Calculated properties

crystal  symmetry  system  functional  remark  volume [A^3/atom]  experimental value
AgBr$_2$Cl  Cm, #8  -  r2SCAN+rVV10  -  26  -
Cu$_3$Nb  I4/mmm, #139  -  OFR2  -  13  -
C$_{22}$H$_{24}$N$_4$O$_{10}$  P$\bar{1}$, #2  -  r2SCAN+rVV10  -  9  -
Mn$_2$LaGeSi  I4mm, #107  -  PBEsol  -  17  -
pyroxene NiCaGe$_2$O$_6$  -  -  r2SCAN+U  -  12  -
InTl$_3$Se$_2$  C2/m, #12  -  r2SCAN+rVV10  -  31  -
CdAuSc  P4/mmm, #123  -  optB88-vdW  -  20  -
SnAlPd$_2$  P2$_1$/c, #14  -  r²SCAN  -  17  -
ZnAuMg$_2$Ba  I4mm, #107  -  SevenNet-0 (machine-learned potential)  doubtful: it relaxed to a cell whose proportions differ from the given one's by over 8%  27  -
FeTlLiCl$_5$  C2/c, #15  -  r2SCAN+U+rVV10  -  26  -
Li$_2$KRbSe$_2$  P4mm, #99  -  r2SCAN+rVV10  -  25  -
Cu$_4$MgP$_2$  R$\bar{3}$m, #166  -  r²SCAN  -  14  -
Ca2CdN2  I4/mmm  -  PBEsol  -  17  -
PtCo$_2$Se$_4$  Fd$\bar{3}$m, #227  -  r²SCAN  -  18  -
Pd6Ag2B  Fm-3m  -  r²SCAN  -  15  -
InGdO$_3$  Ia$\bar{3}$, #206  disordered solid solution  r²SCAN  -  14  -
NiTa$_3$C  Cmcm, #63  -  r²SCAN  -  14  -
Fe$_2$ThSi$_2$  I4/mmm, #139  -3.6% uniaxial strain along [100]  r²SCAN  -  15  -
Y4C2SeS  R3m  -  PBEsol  -  19  -
BiPb$_2$Cd$_2$As$_3$  C2, #5  -  r²SCAN  -  32  -
Ba2HfOS3  Immm  -  r²SCAN  -  24  -
Nb3Ga2N  P4132  -  r²SCAN  -  14  -
CdGe4Te4Se  P3m1  -  r2SCANh  -  28  -
BiAgCs$_2$Cl$_6$ double perovskite  -  -  r2SCAN+rVV10  -  31  volume = 31.43 Å³/atom (293 K, diffraction)